r2SCAN+rVV10 with HSE06 band edges run on InAlSb2 (P-4m2), C on Sb's site, in the growth that favours it most finished: formation energy with Fermi level in mid gap = 2.15 eV
r2SCAN meta-GGA run on LaSc2Zn6 (P6/mmm) finished: volume = 18.9 Å³/atom
r2SCAN+rVV10 run on Cu2SeO6 (P-1) finished: largest atomic moment = 0.65 μB, magnetisation = 0.00 T
a hybrid's calculation of manganese's light (HSE06 ΔSCF on r2SCAN+U's structure, scaled to measurement) run on CaSnSiO5 (C2/c) finished: energy of Mn²⁺'s emission = 2.068 eV
r2SCAN meta-GGA run on Nb2TaC3 (Immm, no. 71) finished: bulk modulus = 321 GPa
HSE06 hybrid DFT run on TiCoAs (Pnma), (010) surface, 3.7 Å film finished: work function = 4.39 eV
r2SCAN meta-GGA run on NiIn2S4 (Imma) finished: elastic constant (C44) = 48.8 GPa, elastic constant (C55) = 47.1 GPa, elastic constant (C66) = 18.5 GPa
r2SCAN meta-GGA run on Ti2PaNa3S6 (C2/m, no. 12) finished: hole mass (along b) = 3.3 m_e, hole mass (at 7° from the normal to the bc plane) = 5.9 m_e, hole mass (at 7° from c) = 14 m_e
HSE06 hybrid DFT run on MoMn2O6 (P42/mnm, no. 136) finished: calculated gap of one spin = 3.28 eV
r2SCAN meta-GGA run on Co5Ir4 (I4/mmm) finished: bulk modulus = 267 GPa
r2SCAN meta-GGA run on Sr3P14 (P21/c, no. 14) finished: static dielectric constant = 13.3
r2SCAN+D3(BJ)-ATM run on orthorhombic-I ZrO2 finished: calculated band gap = 4.28 eV [lab value: ZrO2 (phase not stated): band gap 5.8 eV (gate oxide)]
r2SCAN meta-GGA run on Zn2MgO3 (I4/mmm, no. 139) finished: calculated least direct gap = 3.47 eV [lab value: Zn2MgO3 (alloy, P63mc): band gap 3.99 eV (film, optical transmission)]
DD-RSH-CAM run on CdBr2 (P3m1) finished: calculated smallest direct gap = 5.325 eV [lab value: CdBr2 (R-3m): band gap 4.5 eV]
r2SCAN meta-GGA run on BeMn15VNb15 (R3m, no. 160) finished: magnetic moment = 0.00 μB/atom
r2SCAN+rVV10 run on YLa4S4 (I4/m, no. 87) finished: band centre from the Fermi level (filled shells, S 3p) = -4.69 eV